Calculations on CsNaCuAs [P21/m] with r2SCAN+rVV10 yield a volume of 29.2 Å³ per atom.
Calculations on Cs1 I6 Np1 V1 [P312, No. 149] with r2SCAN+U yield a volume of 50.6 Å³ per atom.
Calculations on Mo1 Ru3 V2 [P4/mmm, No. 123] with GGA-PBEsol yield a volume of 13.6 Å³ per atom.
With r2SCAN+rVV10, we obtain for Bi1 Cu1 Sn1 Te3 [P2₁/m, No. 11] a volume of 30.6 Å³ per atom.
In experiments on GaP (F-43m), the volume is 20.24 Å³/atom (diffraction). With r²SCAN, we obtain for zinc-blende GaP [F4̄3m, No. 216] a volume of 20.3 Å³ per atom.
Calculations on Hf6ZrNb [Amm2] with r²SCAN yield a volume of 21.9 Å³ per atom.
Calculations on Co6 Mn1 P4 [P6̄m2, No. 187] with r²SCAN yield a volume of 11.0 Å³ per atom.
With r²SCAN, we obtain for AgCuF3 [C2/c] a volume of 12.5 Å³ per atom.
Experiment gives K1 Na1 Te1 (Pnma) a volume of 33.78 Å³/atom (diffraction). Calculations on K1 Na1 Te1 [P6̄2m, No. 189] with N12 yield a volume of 36.3 Å³ per atom.
In experiments on C9H3Cl2NO2S (C2/c), the volume is 13.11 Å³/atom (120 K, diffraction). With r2SCAN+rVV10, we obtain for C₉H₃Cl₂NO₂S [C2/c, No. 15] a volume of 12.7 Å³ per atom.
Calculations on Te2 Y1 [P4/nmm, No. 129] (no spin) with r2SCAN+rVV10 yield a volume of 28.9 Å³ per atom.
Calculations on La3ScO [Pm-3m] with r2SCAN+rVV10 yield a volume of 26.6 Å³ per atom.
Calculations on AgCu2 [Cmcm] with EAM (force field) (remark: doubtful: it relaxed to a cell whose proportions differ from the given one's by over 8%) yield a volume of 14.0 Å³ per atom.
With r2SCAN+rVV10, we obtain for C₁₁H₁₅CrN₂O₁₀ [C2/c, No. 15] a volume of 9.0 Å³ per atom.
With HSE, we obtain for In1 Sn1 Ti1 [Cmcm, No. 63] a volume of 20.5 Å³ per atom.
With GGA-PBEsol, we obtain for Ga2 S6 Sr3 [I4/mmm, No. 139] a volume of 23.3 Å³ per atom.